Formula & Symmetry & Case & Theory & Remark & Initial-state BE shift [eV] \\
\hline
orthorhombic CuGeO3 & Pmma & Cu 2p core level, reference: copper, in space group 225 & r2SCAN meta-GGA & Divalent Cu's line probably comes out about 2 eV too low, so even the shift's sign may be wrong & -0.83 \\
C$_{8}$H$_{8}$CuN$_{6}$O$_{4}$ & P2$_{1}$/c & Cu 2p, reference: copper, in space group 225 & r2SCAN meta-GGA & Divalent Cu's line probably comes out about 1.5 eV too low, so even the shift's sign may be wrong & 0.04 \\
CsFe$_{2}$S$_{3}$ & Cmcm & Fe 2p, reference: LaFePO, in space group 129 & r2SCAN meta-GGA & - & 0.51 \\